Computed values

We ran an estimate of Ce³⁺'s light (PBEsol ΔSCF and a learned potential's force constants, scaled to measurement) on NaBa3CaB3N6 [R-3m] and found that its estimated Ce³⁺ 5d–4f photoluminescence (PL) energy is 2.01 eV.